Calculated properties

Cs2RaNb2O7 in C2/m by r2SCAN => hole effective mass along the a axis 2.4 m_e, hole effective mass along the b axis 2.5 m_e
rhombohedral copper indium telluride in R3m by PET-MAD-S 1.6 (machine-learned potential) => atomic volume 30.1 Å3/atom [lab value: CuInTe2 (I-42d): volume 29.33 Å³/atom (diffraction)]
PtSe2 in R-3m, at 600 K by r2SCAN+rVV10 => median velocity of phonons carrying heat along the best-conducting direction 2.1 km s⁻¹, median heat-carrier lifetime in the most thermally conductive direction 16 ps
wolframite-type MgWO4 in P2/c by r2SCAN+rVV10 => calculated bandgap energy 3.80 eV [lab value: band gap 4.06 eV (wolframite, monoclinic)]
tetragonal La<sub>2</sub>RhIr<sub>3</sub>Si<sub>4</sub> in P-4m2 by r2SCAN => ρλ along the worst axis 36.3 ×10⁻¹⁶ Ω m²
monoclinic perovskite lanthanum vanadite by r2SCAN+U => percentage lattice strain Δa/a at 1% volume dilatation 0.22, axial strain ε<sub>b</sub> (%) at a volume strain of 1% 0.42, Δc/c<sub>0</sub> in percent at a ΔV/V<sub>0</sub> of 1% 0.30
hexagonal La<sub>3</sub>AgSnSe<sub>7</sub> in P6<sub>3</sub> by r2SCAN+rVV10 => percentage lattice strain Δa/a at 1% volume dilatation 0.33, Δc/c<sub>0</sub> in percent at a ΔV/V<sub>0</sub> of 1% 0.33
orthorhombic CaPtZn<sub>2</sub>Si in Imm2 by r2SCAN => E<sub>f</sub> -0.59 eV atom⁻¹
wurtzite AlN in P63mc, C on N's site next to Mg on Al's site by PBE0 (remark: C_N–Mg_Al(+4) can rearrange into a lower defect; C_N–Mg_Al(+4) may not be converged) => trap level E<sub>t</sub> − E<sub>v</sub> (4+/0) 1.24 eV
orthorhombic Ba<sub>2</sub>AuAg<sub>3</sub>Sn<sub>4</sub> in C222, Cs-for-Ba substitution (CsBa), 1 in every 6 substituted by PBEsol => ΔE<sub>sub</sub> 2.06 eV
CdCl2 on GaSe by r2SCAN+rVV10 with HSE06 band edges => CBM of CdCl<sub>2</sub> relative to GaSe -0.190 eV
trigonal LaGeI in P-3m1 by r2SCAN+rVV10 => N(E<sub>F</sub>) 0.36 per eV per atom
orthorhombic TaNb<sub>2</sub>Mo<sub>2</sub> in Cmcm by r2SCAN => atomic volume 16.9 Å3/atom
tetragonal Ag<sub>2</sub>MgSiS<sub>4</sub> in I-4, N-for-S substitution (NS) by HSE06 (remark: further charges may be stable) => trap level E<sub>t</sub> − E<sub>v</sub> (0/-) 0.60 eV, trap depth E<sub>c</sub> − E<sub>t</sub> (0/-) 2.33 eV
tetragonal Er<sub>2</sub>Mg<sub>2</sub>Ru in I4/mmm, (101) surface, top layer half a layer of Ru, then Mg by r2SCAN => surface energy γ 1.32 J/m2
cubic InVF<sub>6</sub> in Fm-3m by r2SCAN+U => occupation n_2p per F atom 5.6, occupied F 2p band center relative to the valence band maximum -4.59 eV
orthorhombic Cs<sub>2</sub>ZnTiSe<sub>4</sub> in Fddd by r2SCAN+rVV10 => E<sub>f</sub> -1.36 eV atom⁻¹
triclinic CsB<sub>3</sub>S<sub>5</sub> in P1 by HSE06+BSE => lowest direct exciton binding energy 1.037 eV, photon energy of the first optically allowed exciton resonance 2.834 eV
tetragonal Pd<sub>5</sub>Cd<sub>2</sub>Tl in I4/mmm, F at an interstitial site (F<sub>i</sub>) by r2SCAN => binding energy E<sub>b</sub> of one inserted F atom 0.62 eV, relaxation volume of one F interstitial 18.4 Å3, change in total magnetic moment of the cell on adding one F atom 0.00 μ_B
K₂La₂USe₆ (potassium lanthanum uranium selenide) in C2/m by r2SCAN+rVV10 => n-type DOS effective mass 12 m_e, effective density of states at the conduction band edge at 300 K 1.1e+21 cm^-3, CB1–CB2 separation within the CBM spin channel 0.15 eV, valence band DOS mass 18 m_e, hole effective density of states (Nv) at 300 K 1.9e+21 cm^-3, energy separation to the next valence band of the same spin 0.00 eV
cubic LiZrPdGa in F-43m by r2SCAN => formation energy relative to the convex hull 0.0 meV atom⁻¹, cohesive energy E<sub>c</sub> 4.22 eV atom⁻¹, density 7.28 g/cm^3
rhombohedral ThOsH<sub>6</sub> in R-3m, +3% (10-10) biaxial strain, out-of-plane dimension fixed by HSE06 => calculated E<sub>g</sub> (direct) 3.603 eV
Cd3ZnO4 in P-43m, -1% biaxial strain in the (110) plane by HSE06 => lowest zone-centre optic mode frequency (negative when imaginary) 81.56 1/cm
rhombohedral AcThB<sub>4</sub>C<sub>2</sub> in R-3m by r2SCAN => density 8.28 g/cm^3, ΔE vs. competing phases 30 meV atom⁻¹, cohesive energy E<sub>c</sub> 6.68 eV atom⁻¹, Fermi-level density of states 0.24 per eV per atom
monoclinic CsThS<sub>2</sub>F in P2<sub>1</sub>/m, (010) surface, 8.4 Å thick film by v2-sregTM => surface ionization energy 4.73 eV
orthorhombic magnesium selenite in Pnma, Cl-for-O substitution (ClO), defect on 8d at 0.18, 0.08, 0.36, under the growth conditions where it forms most easily by r2SCAN with HSE06 band edges => defect formation energy ΔH<sub>D</sub>,q (q = +1, E<sub>F</sub> = E<sub>V</sub>) 0.31 eV, defect formation energy ΔH<sub>D</sub>,q (q = 0, E<sub>F</sub> = E<sub>V</sub>) 3.23 eV, defect formation energy ΔH<sub>D</sub>,q (q = -1, E<sub>F</sub> = E<sub>V</sub>) 7.32 eV
LiFeSiO4 in Pnma, (010) surface by r2SCAN (remark: may be polar) => surface energy γ 1.15 J/m2
PdSi on InGaAs2(110) by r2SCAN with HSE06 band edges (remark: this method failed a lab check: a barrier's change between two contacts on one III–V crystal; this method failed a lab check: a barrier's change between two nitrides or other such compounds on Si or Ge) => n-SBH -0.0209 eV, p-SBH 0.540 eV
scheelite LLF by revPBE+D3 => E<sub>f</sub> -3.65 eV atom⁻¹
rhombohedral TlCd(NO<sub>2</sub>)<sub>3</sub> in R3, H at an interstitial site (H<sub>i</sub>), chemical potentials set by the host's decomposition products by r2SCAN with HSE06 band edges => defect formation energy ΔH<sub>D</sub>,q (q = +1, E<sub>F</sub> = E<sub>V</sub>) 0.11 eV, defect formation energy ΔH<sub>D</sub>,q (q = 0, E<sub>F</sub> = E<sub>V</sub>) 2.07 eV, defect formation energy ΔH<sub>D</sub>,q (q = -1, E<sub>F</sub> = E<sub>V</sub>) 4.48 eV
triclinic CuSc<sub>17</sub>Ir<sub>6</sub>O<sub>36</sub> in P1 by r2SCAN => E<sub>f</sub> -2.90 eV atom⁻¹
CsMn2O4 in Pmmn by r2SCAN+U => E<sub>f</sub> -1.99 eV atom⁻¹